monoclinic As$_{2}$Se$_{3}$ (uniaxially strained by -1% along [001]) was studied in MACE-MPA-0+D3(BJ) (machine-learned potential) (remark: doubtful: it relaxed to a cell whose proportions differ from the given one's by over 8%; without LO-TO splitting), where its highest phonon wavenumber at q = 0 (without LO–TO splitting) equals 254 cm^-1.
Within PET-OMat-S+D3(BJ) (machine-learned potential), C6H11F6N2P (P21/c) (at 2 GPa) (remark: without LO-TO splitting) is found to have a highest phonon wavenumber at q = 0 (without LO–TO splitting) of 3270 cm^-1.
Mn$_{2}$CrTaO$_{6}$ (R3) was studied in r2SCAN+U (remark: without LO-TO splitting), where its highest phonon wavenumber at q = 0 (without LO–TO splitting) equals 795 cm^-1.
Sc$_{2}$NiAl$_{3}$ (R$\bar{3}$m) was studied in HSE (remark: without LO-TO splitting), where its highest phonon wavenumber at q = 0 (without LO–TO splitting) equals 444 cm^-1.
Within HSE, NbPd$_{2}$ (Immm) (remark: without LO-TO splitting) is found to have a highest phonon wavenumber at q = 0 (without LO–TO splitting) of 199 cm^-1.
Within r2SCAN+D3(BJ), orthorhombic Sb$_{2}$Se$_{3}$ ((010) plane strained biaxially by -1%) (remark: without LO-TO splitting) is found to have a highest phonon wavenumber at q = 0 (without LO–TO splitting) of 230 cm^-1. When Sb2Se3 (Pnma) is measured, the highest zone-centre phonon is 213 cm⁻¹ (at 300 K, by Raman spectroscopy, on a single crystal).
CoIr$_{4}$Zn (P4/mmm) was studied in PET-OMat-S (machine-learned potential) (remark: without LO-TO splitting), where its highest phonon wavenumber at q = 0 (without LO–TO splitting) equals 231 cm^-1.
Within r²SCAN, arsenopyrite (FeAsS) (at 4.5 GPa) (remark: without LO-TO splitting) is found to have a highest phonon wavenumber at q = 0 (without LO–TO splitting) of 474 cm^-1.